compound  space group  case  functional  remark  highest phonon wavenumber at q = 0 (without LO–TO splitting) [cm-1]  experiment
Cs1 Ir3 Rb2 S6  Cm, no. 8  biaxially strained by +1% in the (001) plane  PET-MAD-S 1.6+D3(BJ) (machine-learned potential)  without LO-TO splitting  340  -
Gd2 Ge1 O5  P21/c, no. 14  -  r²SCAN  without LO-TO splitting  844  -
MgAu2SiSe4  I-42m  -  r²SCAN  without LO-TO splitting  391  -
Ba1 S3 Zr1  R-3c, no. 167  -  MACE-MPA-0 (machine-learned potential)  without LO-TO splitting  407  -
SrMg2PtIn  I4mm  -  GGA-PBEsol  without LO-TO splitting  270  -
Ag1 Al1 Se2  P3m1, no. 156  keeping the AgAlS2 lattice  MACE-MPA-0+D3(BJ) (machine-learned potential)  without LO-TO splitting  406  -
RbGeP  R3m  -  GGA-PBEsol  without LO-TO splitting  346  -
Ag1 F6 Rb1 Ti1  P312, no. 149  -  r²SCAN  without LO-TO splitting  590  -
Ga1 Ge1 Ti4  P-6m2, no. 187  keeping the Ti4GaSn lattice  GGA-PBEsol  without LO-TO splitting  280  -
As1 Be1 Ge1 P1  Cc, no. 9  -  r²SCAN  without LO-TO splitting  589  -
Hf1 O12 P3 V1  R3c, no. 161  -  r²SCAN  without LO-TO splitting  1295  -
chalcostibite CuSbS2  Pnma  -  r2SCAN+rVV10  without LO-TO splitting  347  CuSbS2 (orthorhombic chalcostibite, Pnma): highest zone-centre phonon = 332 cm⁻¹ (film, Raman spectroscopy)